Calculations on orthorhombic SiH₃Br in Cmc2₁, #36 (at 4 GPa) with GW (G0W0@PBE) yield a calculated direct gap Eg,dir of 6.631 eV.
With r2SCAN+rVV10 with HSE06 band edges, we obtain for the rhombohedral SnSb₂Te₄ (0001)/hexagonal MoSe₂ (0001) heterojunction a valence band step from the substrate to the film of 0.497 eV and a conduction band step from the substrate to the film of -0.686 eV.
Calculations on the neutral Zn vacancy (VZn) in cubic Zn₂Ge₃O₈ in P4₃32, #212 (Zn-rich) with r²SCAN yield a defect formation energy without geometry optimisation of 7.58 eV and a total magnetic moment change ΔM of 2 μ_B.
Calculations on orthorhombic NiFeO(PO₄) in Pnma, #62 with r2SCAN+U and HSE06 yield an optical permittivity ε_opt of 3.84, an ε_ion of 6.07, a refractive index (RI) of 1.96, an optical birefringence of 0.178, a sub-bandgap reflectance of 0.105 and a high-frequency polarizability α∞ of 10.0 Å³ per formula unit.
Calculations on monoclinic Mg₂Cd₈S₆Te₃Se in Pm, #6 with r²SCAN yield a calculated VBM–CBM gap of 0.9 eV.
Calculations on fluorite-type NiSi₂ (+1.5% biaxial strain in the (001) plane) with SevenNet-l3i5 (machine-learned potential) yield an average volume per atom of 13 Å^3/atom. When unstrained NiSi2 (Fm-3m) is measured, the volume is 13.17 Å³/atom (diffraction).
Calculations on rhombohedral K₃PtIn₃O₈ in R-3m, #166 with r²SCAN yield an occupation n_5p per In atom of 0.7, a mean energy of the filled indium 5p states measured from the valence band edge of -3.27 eV, an occupation n_2p per O atom of 5.0 and a mean energy of the filled oxygen 2p states measured from the valence band edge of -2.49 eV.
With HSE, we obtain for Si on C's site next to interstitial C in C in Fd-3m a magnetic moment (q = +1) of 1 μ_B, a magnetic moment (q = 0) of 0 μ_B and a magnetic moment (q = -2) of 0 μ_B.
Calculations on rhombohedral GeTe in R-3m, #166 with r2SCAN+rVV10 yield an onset of interband transitions of 0.55 eV, a solar absorptivity of the opaque material of 51 %, a visible light transmission (VLT) through a 10 nm film of 19 %, a spectral width of the indefinite-permittivity range of 0.00 eV and a ⟨ε2^inter⟩ (800–2500 nm) of 8.7.
With r2SCAN with HSE06 band edges, we obtain for an O interstitial (Oᵢ) in inverse spinel MgGa₂O₄ in Imma, #74 (remark: further charges may be stable) a zero-phonon transition energy for electron capture by the q = +1 defect of 3.29 eV, an E_rel (e⁻ capture at q = +1) of 1.08 eV, a mean phonon energy Eph for capture of an electron by the +1 charge state of 84 meV, a Huang–Rhys factor S (lower bound, electron capture, q = +1) of 12.8, a classical activation energy for non-radiative electron capture by a centre of charge +1 of 1.14 eV and a PL peak position for radiative electron capture by the +1 charge state of 2.21 eV.
Calculations on a neutral Rh-on-W antisite (RhW) in hexagonal WRh₅ in P-62m, #189 (36-atom cell, Rh-rich) with optB86b-vdW (remark: doubtful: it includes the strain energy of another functional's geometry) yield a formation energy of 0.1 eV.
Calculations on tetragonal Ca₂Pt₄AgSb₃ in P-4m2, #115 with MS1 (remark: doubtful: it includes the strain energy of another functional's geometry) yield a heat of formation of -0.7 eV atom⁻¹.